{"formula": "rock salt magnesium sulfide", "case": "uniaxial strain ∥ [001]: +1%", "xc": "PBEsol on HSE06 bands + spin-orbit coupling", "electron mobility averaged over all directions at 300 K [cm²/Vs]": 136.8, "longitudinal electron mobility (parallel to stress, 300 K) [cm²/Vs]": 146.2, "mean transverse electron mobility (⊥ to the loading axis, 300 K) [cm²/Vs]": 132.1}
{"formula": "cesium auride", "sg": "#221", "case": "ε_biax = +0.8% in the (110) plane", "xc": "PBEsol on HSE06 bands + spin-orbit coupling", "electron mobility averaged over all directions at 300 K [cm²/Vs]": 160.3, "300 K electron mobility averaged within the strain plane [cm²/Vs]": 159.8, "electron mobility μ_⊥ (perpendicular to the strained plane, T = 300 K) [cm²/Vs]": 161.2, "orientation-averaged mobility of holes at 300 K [cm²/Vs]": 351.3, "average hole drift mobility in the plane of strain at 300 K [cm²/Vs]": 347.5, "component of the hole mobility tensor normal to the strained plane at 300 K [cm²/Vs]": 358.9}
{"formula": "gallium arsenide", "xc": "PBEsol on HSE06 bands + spin-orbit coupling", "electron mobility averaged over all directions at 300 K [cm²/Vs]": 9116, "300 K electron mobility averaged within the strain plane [cm²/Vs]": 9116, "electron mobility μ_⊥ (perpendicular to the strained plane, T = 300 K) [cm²/Vs]": 9116, "orientation-averaged mobility of holes at 300 K [cm²/Vs]": 399.9, "average hole drift mobility in the plane of strain at 300 K [cm²/Vs]": 399.9, "component of the hole mobility tensor normal to the strained plane at 300 K [cm²/Vs]": 399.9, "experiment": "electron mobility = 8500 cm²/(V s) (300 K, handbook's upper value for pure samples), hole mobility = 400 cm²/(V s) (zincblende, 300 K, pure)"}
{"formula": "GaAlN2", "sg": "#123", "case": "ε_biax = +2.4% in the (001) plane", "xc": "PBEsol on HSE06 bands + spin-orbit coupling", "electron mobility averaged over all directions at 300 K [cm²/Vs]": 649.4, "300 K electron mobility averaged within the strain plane [cm²/Vs]": 609.3, "electron mobility μ_⊥ (perpendicular to the strained plane, T = 300 K) [cm²/Vs]": 729.6, "orientation-averaged mobility of holes at 300 K [cm²/Vs]": 92.13, "average hole drift mobility in the plane of strain at 300 K [cm²/Vs]": 59.55, "component of the hole mobility tensor normal to the strained plane at 300 K [cm²/Vs]": 157.3, "experiment": "Al0.5Ga0.5N (alloy, P63mc): electron mobility = 74 cm²/(V s) (film, 4.4e+18 carriers per cm³, n-type, Si-In co-doped); Al0.5Ga0.5N (alloy, wurtzite, P63mc): hole mobility = 2.7 cm²/(V s) (film, 2.2e+17 carriers per cm³, p-type, Mg-doped, on AlN/sapphire template)"}
{"formula": "indium phosphide", "xc": "PBEsol on HSE06 bands + spin-orbit coupling", "electron mobility averaged over all directions at 300 K [cm²/Vs]": 3647, "longitudinal electron mobility (parallel to stress, 300 K) [cm²/Vs]": 3647, "mean transverse electron mobility (⊥ to the loading axis, 300 K) [cm²/Vs]": 3647, "orientation-averaged mobility of holes at 300 K [cm²/Vs]": 169.7, "μ_p (∥ stress, 300 K) [cm²/Vs]": 169.7, "μ_p (⊥ stress, avg., 300 K) [cm²/Vs]": 169.7, "experiment": "electron mobility = 4600 cm²/(V s) (sphalerite, 298 K), hole mobility = 0.015 m²/(V s) (zincblende, 298 K)"}
{"formula": "CaZn3O4", "sg": "#215", "xc": "PBEsol on HSE06 bands + spin-orbit coupling", "electron mobility averaged over all directions at 300 K [cm²/Vs]": 181.8}
{"formula": "aluminum nitride", "case": "ε_biax = +2% in the (0001) plane", "xc": "PBEsol on HSE06 bands + spin-orbit coupling", "electron mobility averaged over all directions at 300 K [cm²/Vs]": 708.5, "300 K electron mobility averaged within the strain plane [cm²/Vs]": 852.1, "electron mobility μ_⊥ (perpendicular to the strained plane, T = 300 K) [cm²/Vs]": 421.1, "orientation-averaged mobility of holes at 300 K [cm²/Vs]": 81.44, "average hole drift mobility in the plane of strain at 300 K [cm²/Vs]": 39.54, "component of the hole mobility tensor normal to the strained plane at 300 K [cm²/Vs]": 165.2, "experiment": "unstrained AlN (P63mc): electron mobility = 426 cm²/(V s); unstrained AlN (wurtzite, P63mc): hole mobility = 14 cm²/(V s) (highest value)"}
{"formula": "CdZnS2", "sg": "#160", "xc": "PBEsol on HSE06 bands + spin-orbit coupling", "electron mobility averaged over all directions at 300 K [cm²/Vs]": 406.4, "ab-plane electron mobility μ_e at T = 300 K [cm²/Vs]": 394.2, "μ_e along c at 300 K [cm²/Vs]": 430.8, "orientation-averaged mobility of holes at 300 K [cm²/Vs]": 36.47, "hole mobility in the ab plane at 300 K [cm²/Vs]": 44.65, "300 K hole mobility along the crystallographic c axis [cm²/Vs]": 20.12}
{"formula": "GaBPSb", "sg": "#156", "case": "ε_biax = +3% in the (0001) plane", "xc": "PBEsol on HSE06 bands + spin-orbit coupling", "electron mobility averaged over all directions at 300 K [cm²/Vs]": 785.4, "300 K electron mobility averaged within the strain plane [cm²/Vs]": 1120, "electron mobility μ_⊥ (perpendicular to the strained plane, T = 300 K) [cm²/Vs]": 116.5, "orientation-averaged mobility of holes at 300 K [cm²/Vs]": 1519, "average hole drift mobility in the plane of strain at 300 K [cm²/Vs]": 1942, "component of the hole mobility tensor normal to the strained plane at 300 K [cm²/Vs]": 672.0}
{"formula": "zinc-blende ZnS", "sg": "F-43m", "xc": "PBEsol on HSE06 bands + spin-orbit coupling", "electron mobility averaged over all directions at 300 K [cm²/Vs]": 459.9, "300 K electron mobility averaged within the strain plane [cm²/Vs]": 459.9, "electron mobility μ_⊥ (perpendicular to the strained plane, T = 300 K) [cm²/Vs]": 459.9, "orientation-averaged mobility of holes at 300 K [cm²/Vs]": 48.09, "average hole drift mobility in the plane of strain at 300 K [cm²/Vs]": 48.09, "component of the hole mobility tensor normal to the strained plane at 300 K [cm²/Vs]": 48.09, "experiment": "electron mobility = 180 cm²/(V s) (sphalerite, 298 K), hole mobility = 0.001 m²/(V s) (cubic, 298 K)"}
{"formula": "antifluorite sodium sulfide", "sg": "#225", "case": "ε_biax = -3% in the (110) plane", "xc": "PBEsol on HSE06 bands + spin-orbit coupling", "electron mobility averaged over all directions at 300 K [cm²/Vs]": 95.59, "300 K electron mobility averaged within the strain plane [cm²/Vs]": 95.83, "electron mobility μ_⊥ (perpendicular to the strained plane, T = 300 K) [cm²/Vs]": 95.11}
{"formula": "zinc-blende AlAs", "sg": "F-43m", "case": "+1% uniaxial strain along [111]", "xc": "PBEsol on HSE06 bands + spin-orbit coupling", "electron mobility averaged over all directions at 300 K [cm²/Vs]": 441.2, "longitudinal electron mobility (parallel to stress, 300 K) [cm²/Vs]": 480.9, "mean transverse electron mobility (⊥ to the loading axis, 300 K) [cm²/Vs]": 421.3, "orientation-averaged mobility of holes at 300 K [cm²/Vs]": 240.3, "μ_p (∥ stress, 300 K) [cm²/Vs]": 100.2, "μ_p (⊥ stress, avg., 300 K) [cm²/Vs]": 310.3, "experiment": "unstrained AlAs (zincblende, F-43m): electron mobility = 280 cm²/(V s) (300 K), hole mobility = 100 cm²/(V s)"}
{"formula": "CdZnSe2", "sg": "#115", "xc": "PBEsol on HSE06 bands + spin-orbit coupling", "electron mobility averaged over all directions at 300 K [cm²/Vs]": 745.9, "ab-plane electron mobility μ_e at T = 300 K [cm²/Vs]": 754.2, "μ_e along c at 300 K [cm²/Vs]": 729.4, "orientation-averaged mobility of holes at 300 K [cm²/Vs]": 69.58, "hole mobility in the ab plane at 300 K [cm²/Vs]": 77.65, "300 K hole mobility along the crystallographic c axis [cm²/Vs]": 53.42}
{"formula": "2H-tin disulfide", "sg": "#164", "case": "uniaxial strain ∥ [1-100]: -2.25%", "xc": "PBEsol on HSE06 bands + spin-orbit coupling", "electron mobility averaged over all directions at 300 K [cm²/Vs]": 97.20, "longitudinal electron mobility (parallel to stress, 300 K) [cm²/Vs]": 61.57, "mean transverse electron mobility (⊥ to the loading axis, 300 K) [cm²/Vs]": 115.0, "orientation-averaged mobility of holes at 300 K [cm²/Vs]": 15.87, "μ_p (∥ stress, 300 K) [cm²/Vs]": 10.89, "μ_p (⊥ stress, avg., 300 K) [cm²/Vs]": 18.37, "experiment": "SnS2 (P-3m1): electron mobility = 46 cm²/(V s) (single crystal, 298 K, n-type, vapor transport, annealed 500 C in sulfur)"}
{"formula": "B2PSb", "sg": "#160", "case": "ε_biax = +1% in the (0001) plane", "xc": "PBEsol on HSE06 bands + spin-orbit coupling", "electron mobility averaged over all directions at 300 K [cm²/Vs]": 491.7, "300 K electron mobility averaged within the strain plane [cm²/Vs]": 510.1, "electron mobility μ_⊥ (perpendicular to the strained plane, T = 300 K) [cm²/Vs]": 455.1}
{"formula": "c-boron nitride", "xc": "PBEsol on HSE06 bands + spin-orbit coupling", "electron mobility averaged over all directions at 300 K [cm²/Vs]": 1139, "longitudinal electron mobility (parallel to stress, 300 K) [cm²/Vs]": 1139, "mean transverse electron mobility (⊥ to the loading axis, 300 K) [cm²/Vs]": 1139, "orientation-averaged mobility of holes at 300 K [cm²/Vs]": 346.2, "μ_p (∥ stress, 300 K) [cm²/Vs]": 346.2, "μ_p (⊥ stress, avg., 300 K) [cm²/Vs]": 346.2, "experiment": "electron mobility = 200 cm²/(V s) (cubic, 300 K), hole mobility = 500 cm²/(V s) (cubic, 300 K)"}
{"formula": "MgZn2O3", "sg": "I-4m2", "case": "+1.5% uniaxial strain along [001]", "xc": "PBEsol on HSE06 bands + spin-orbit coupling", "electron mobility averaged over all directions at 300 K [cm²/Vs]": 212.8, "longitudinal electron mobility (parallel to stress, 300 K) [cm²/Vs]": 213.4, "mean transverse electron mobility (⊥ to the loading axis, 300 K) [cm²/Vs]": 212.5}
{"formula": "zinc telluride", "case": "external pressure of 1 GPa", "xc": "PBEsol on HSE06 bands + spin-orbit coupling", "electron mobility averaged over all directions at 300 K [cm²/Vs]": 1474, "orientation-averaged mobility of holes at 300 K [cm²/Vs]": 185.7, "experiment": "ZnTe (F-43m) at ambient pressure: electron mobility = 340 cm²/(V s) (298 K); ZnTe (zinc blende, F-43m) at ambient pressure: hole mobility = 100 cm²/(V s) (approximate)"}
{"formula": "TiSi3C4", "sg": "P-4m2", "case": "+2% biaxial strain in the (001) plane", "xc": "PBEsol on HSE06 bands + spin-orbit coupling", "electron mobility averaged over all directions at 300 K [cm²/Vs]": 1525, "300 K electron mobility averaged within the strain plane [cm²/Vs]": 1961, "orientation-averaged mobility of holes at 300 K [cm²/Vs]": 129.1, "average hole drift mobility in the plane of strain at 300 K [cm²/Vs]": 117.2, "component of the hole mobility tensor normal to the strained plane at 300 K [cm²/Vs]": 152.9}
{"formula": "InAlO3", "sg": "R3m", "case": "+2.4% biaxial strain in the (0001) plane", "xc": "PBEsol on HSE06 bands + spin-orbit coupling", "electron mobility averaged over all directions at 300 K [cm²/Vs]": 289.6, "300 K electron mobility averaged within the strain plane [cm²/Vs]": 311.4, "electron mobility μ_⊥ (perpendicular to the strained plane, T = 300 K) [cm²/Vs]": 246.0}
{"formula": "wurtzite CdTe", "sg": "P63mc", "xc": "PBEsol on HSE06 bands + spin-orbit coupling", "electron mobility averaged over all directions at 300 K [cm²/Vs]": 1277, "ab-plane electron mobility μ_e at T = 300 K [cm²/Vs]": 1257, "μ_e along c at 300 K [cm²/Vs]": 1317, "orientation-averaged mobility of holes at 300 K [cm²/Vs]": 91.80, "hole mobility in the ab plane at 300 K [cm²/Vs]": 103.3, "300 K hole mobility along the crystallographic c axis [cm²/Vs]": 68.88, "experiment": "CdTe (F-43m): electron mobility = 1100 cm²/(V s) (maximum value), hole mobility = 100 cm²/(V s) (300 K, undoped); CdTe (phase not stated): electron mobility = 1050 cm²/(V s) (300 K, pure material), hole mobility = 100 cm²/(V s) (300 K, pure material, phonon-limited), hole mobility = 100 cm²/(V s) (298 K, intrinsic, nominal value)"}
{"formula": "cubic antiperovskite Ca3NSb", "case": "uniaxial strain ∥ [001]: -0.8%", "xc": "PBEsol on HSE06 bands + spin-orbit coupling", "electron mobility averaged over all directions at 300 K [cm²/Vs]": 195.6, "longitudinal electron mobility (parallel to stress, 300 K) [cm²/Vs]": 139.8, "mean transverse electron mobility (⊥ to the loading axis, 300 K) [cm²/Vs]": 223.5, "orientation-averaged mobility of holes at 300 K [cm²/Vs]": 284.2, "μ_p (∥ stress, 300 K) [cm²/Vs]": 341.3, "μ_p (⊥ stress, avg., 300 K) [cm²/Vs]": 255.6}
{"formula": "antifluorite sodium selenide", "case": "ε_biax = +2% in the (110) plane", "xc": "PBEsol on HSE06 bands + spin-orbit coupling", "electron mobility averaged over all directions at 300 K [cm²/Vs]": 93.48, "300 K electron mobility averaged within the strain plane [cm²/Vs]": 93.11, "electron mobility μ_⊥ (perpendicular to the strained plane, T = 300 K) [cm²/Vs]": 94.22}
{"formula": "wurtzite CdS", "sg": "P63mc", "xc": "PBEsol on HSE06 bands + spin-orbit coupling", "electron mobility averaged over all directions at 300 K [cm²/Vs]": 386.8, "ab-plane electron mobility μ_e at T = 300 K [cm²/Vs]": 395.4, "μ_e along c at 300 K [cm²/Vs]": 369.6, "orientation-averaged mobility of holes at 300 K [cm²/Vs]": 24.99, "hole mobility in the ab plane at 300 K [cm²/Vs]": 27.64, "300 K hole mobility along the crystallographic c axis [cm²/Vs]": 19.67, "experiment": "electron mobility = 340 cm²/(V s) (wurtzite), electron mobility = 265 cm²/(V s) (in the basal plane, 295 K, drift mobility, time of flight), electron mobility = 0.03 m²/(V s) (300 K, drift mobility, intrinsic), hole mobility = 0.005 m²/(V s) (300 K, pure), hole mobility = 15 cm²/(V s) (in the basal plane, 295 K, drift mobility, time of flight)"}